When orthorhombic CsNaP3 (Fmmm, No. 69) is calculated with HSEsol, the computed E_g^dir is 1.33 eV and the density is 3.20 g cm⁻³.

We ran DFT (LDA) on tetragonal LaLuV2O8 (I-4m2, No. 119) and found that its compression modulus is 141 GPa.

When rhombohedral ordered Sc0.5In0.5N (R3m, No. 160) is calculated with DFT (r2SCAN), the electron band mass is 0.22 m₀.

When hexagonal ordered Si0.5Sn0.5 (P-6m2, No. 187) ((0001) in-plane biaxial strain of -0.8%) is calculated with DFT-PBEsol, the Debye temperature from elastic wave velocities is 317.6 K.

We ran DFT (LDA) on CuAgAl2S4 (I-4) and found that its compression modulus is 90 GPa.

When KNaCaSiO4 (I-4) is calculated with DFT (r2SCAN), the density is 2.77 g cm⁻³, the energy above the convex hull of competing phases is 30 meV per atom and the cohesive energy E_c is 5.20 eV atom⁻¹.

When monoclinic Tl2SrHfS4 (C2/c, No. 15) is calculated with r2SCAN+rVV10, the formation energy is -1.50 eV atom⁻¹.

In the lab, LaH2 (Fm-3m) shows a volume of 15.09 Å³/atom (diffraction). When fluorite-type LaH2 is calculated with DFT (r2SCAN), the cell volume per atom is 15.2 Å³ per atom.